First-principles data

When neutral calcium on the magnesium site in Ca2MgAu [#123] (calculated in a cell of 32 atoms) is calculated with r2SCAN+SOC, the average DOS within approximately ±0.4 eV of the Fermi level is 0.638 states/eV per atom.

When CaRu2Ge2 [#139] is calculated with DFT-r2SCAN, the bulk modulus K is 113 GPa.

When SnGe3 [P-4m2] is calculated with DFT-r2SCAN, the Sn c-axis RMS displacement at 298 K is 0.092 Å, the root mean square atomic displacement (Sn, ⊥ c, 298 K) is 0.096 Å, the Ge c-axis RMS displacement at 298 K is 0.093 Å and the root mean square atomic displacement (Ge, ⊥ c, 298 K) is 0.093 Å.

We ran r2SCAN+SOC on CB electrons in powellite (CaMoO4) and found that its S (600 K, doping 1e+18 cm⁻³) is -724 μV/K, its S (600 K, doping 1e+19 cm⁻³) is -526 μV/K, its S (600 K, doping 1e+20 cm⁻³) is -329 μV/K and its S (600 K, doping 1e+21 cm⁻³) is -147 μV/K.

When delafossite CuAlO2 [#166] is calculated with DFT-r2SCAN, the static dielectric constant ε0 is 9.1. When it is measured, the static permittivity is 9.3 (single crystal, in the basal plane, infrared reflectance and fringe fit).

We ran DFT-r2SCAN on C6H18Cr2N12 [#148] (at 4 GPa) and found that its me* is 2.92 mₑ.

We ran DFT-r2SCAN on ZnIn2Se4 [#111] (under biaxial strain of +2% in the (001) plane) and found that its frequency of the lowest Γ-point optical mode (negative values denote imaginary frequencies) is 56.06 cm^-1.

We ran r2SCAN+U on RbCrMo2O8 [#164] and found that its volume per atom is 17.2 Å³/atom.

We ran r2SCAN+U and HSE06 on Na2CrF4 [P21/c] and found that its static dielectric constant ε0 is 6.0.

When EuAgTiO4 [#57] is calculated with DFT-r2SCAN, the colour parameter L* is 48, the CIELAB red-green coordinate a* is 1, the b* is -3 and the chroma in the CIE L*a*b* colour space is 3.

When Pd2AgZn3 [P4/mmm] is calculated with DFT-r2SCAN, the interband ε2 at 0.5 eV is 67, the interband ε2 at 0.75 eV is 36, the interband ε2 at 1 eV is 19, the interband ε2 at 1.25 eV is 9.9, the interband ε2 at 1.5 eV is 6.8 and the interband ε2 at 2 eV is 4.7.

We ran DFT-r2SCAN on WAs2 [#12] (biaxially strained by +2.4% in the (001) plane, cell otherwise fixed) and found that its nearest-neighbor distance averaged over all atoms is 2.590 Å, its minimum first-shell coordination distance d_min of As is 2.508 Å and its longest As bond length in the first coordination shell is 3.028 Å.

When Mo2PdTe3Se3 [#146] is calculated with r2SCAN+rVV10, the volume per atom is 24.6 Å³/atom.

We ran r2SCAN+U shifted to the HSE06 gap on Ag5Mn2F12 [#12] and found that its refractive index n for 589 nm light polarised normal to (001) is 2.01, its refractive index na at 589 nm is 3.22 and its refractive index for 589 nm light polarised parallel to the b-axis is 3.50.

When Sc6CuZn3 [#11] is calculated with DFT-r2SCAN, the average volume of scandium atoms by Bader partitioning is 13.4 Å³, the average volume of copper atoms by Bader partitioning is 29.8 Å³ and the average volume of zinc atoms by Bader partitioning is 27.8 Å³.

We ran DFT-PBEsol on Ru2Si [#225] and found that its average DOS within approximately ±0.2 eV of the Fermi level is 1.104 states/eV per atom and its ⟨vF⟩ is 4.988 10⁵ m/s.

When HfZr3O8 [#2] is calculated with DFT-HSE06, the high-frequency dielectric constant is 4.47, the optical index n is 2.11, the birefringence Δn is 0.083, the reflectance in the transparent region below the gap is 0.128 and the αe is 18.0 Å³ per formula unit.

We ran DFT-PBEsol on MgSnSe2 [#129] and found that its E_form is -0.81 eV atom⁻¹.

We ran r2SCAN with HSE06 band edges on substitutional beryllium on the boron site in Li4CaB10O16(OH)4 [#30] (4c site (0.18, 0.23, 0.75), most favorable growth conditions for this defect) and found that its ΔHf (EF = E_VBM + Eg/2) is 0.40 eV.

We ran DFT-r2SCAN on Sc2FeRhGa4 [#38] and found that its maximum ρλ over the transport axes is 37.0 ×10⁻¹⁶ Ω m².

When SbTe [#164] is calculated with r2SCAN+rVV10, the bulk modulus K is 33 GPa.

When Ba2EuPtO6 [#225] is calculated with DFT-r2SCAN, the distance between the nearest platinum and oxygen atoms is 1.98 Å, the distance between the nearest europium and oxygen atoms is 2.24 Å and the distance between the nearest barium and oxygen atoms is 2.98 Å.

We ran DFT-r2SCAN on BaPd2Ga2 [#139] and found that its E_form is -0.64 eV atom⁻¹.

When Mg2Ag5Au5 [#12] is calculated with DFT-r2SCAN, the Re εr at 633 nm wavelength is -17 and the imaginary part of the dielectric function at 633 nm is 5.5.